compound, symmetry, case, method, remark, result, experimental value
ErPdHg, P-62m, -, DFT (r2SCAN), -, resistivity at 300 K 47.5 μΩ cm, -
GeAsP, P21, at 300 K, r2SCAN+rVV10, -, median speed (heat carriers along the worst direction) 1.5 km/s; median lifetime (heat carriers along the worst direction) 82 ps, -
CaBiO2I, Cmcm, -, DFT (PBEsol), -, elastic Debye temperature 221.6 K, -
V2O3F, Cmcm, -, r2SCAN+U, -, elastic constant (C44) 90.4 GPa; elastic constant (C55) 91.1 GPa; elastic constant (C66) 40.4 GPa, -
Mo3Mn5, P4/mmm, -, PBEsol+SOC, doubtful, "density of states within about 0.2 eV of the Fermi level 1.339 states/eV per atom; largest spin moment on one atom 1.864 μB; largest orbital moment on one atom, in size 0.007 μB", -
YTaN2O, Fmm2, -, B3PW91, -, calculated band gap 2.73 eV, "YTaN2O (alloy, Pnma): band gap = 2.1 eV (diffuse reflectance)"
LaNiO2, R-3m, on the lattice of GdNiO2, PBEsol+DMFT, -, calculated band gap 2.16 eV, -
CsRhTe2, R-3m, -, DFT (PBEsol), -, lowest optical phonon at the zone centre (negative if imaginary) 53.91 cm⁻¹, -
LiLaEuSe3, C2/m, -, r2SCAN+rVV10, -, formation energy -2.08 eV per atom, -
Mg2ZnO3, Immm, at 2 GPa, DD-RSH-CAM, -, calculated smallest direct gap 6.945 eV, -
SrS, Pm-3m, at 1.5 GPa, AM05, -, volume 23.1 Å³ per atom, SrS (Fm-3m) at ambient pressure: volume = 27.14 Å³/atom (diffraction)
AgAlSiO4, I-4, -, DFT (r2SCAN), -, mean electron effective mass 0.47 electron masses, -
V3CoNi2Si3, P21/c, -, "PBEsol+DMFT at 600 K with a fixed double counting, paramagnetic", -, "paramagnet's gap by DMFT 0.0 eV; mass enhancement by DMFT 1.45; electronic heat capacity coefficient γ by DMFT, per formula unit 25.7 mJ/(mol K²); largest instantaneous local moment along one axis by DMFT 1.97 μB; paramagnet's largest lasting local moment along one axis by DMFT 0.47 μB", -
inverse weberite MnGaF5·2H2O, -, -, r2SCAN+U, -, Neel temperature 2.3 K; mean field temperature 3.2 K; Curie Weiss temperature -3.3 K; magnon bandwidth 0.35 meV; fastest magnon speed 0.19 km/s; slowest magnon speed 0.13 km/s, -
Sn2Ge3S2Te3, Cm, "+1% uniaxial strain along [100], other dimensions held", hybrid DFT (HSE06), -, "calculated smallest direct gap 0.841 eV; energy relative to the unstrained cell 0.339 meV/atom; uniaxial stress, positive in tension 0.395 GPa", -
"F-43m ZnS(100) on F-43m GaP(100), fit 2", -, -, r2SCAN+rVV10, this method missed its lab check, conduction offset (film less substrate) 0.44 eV, -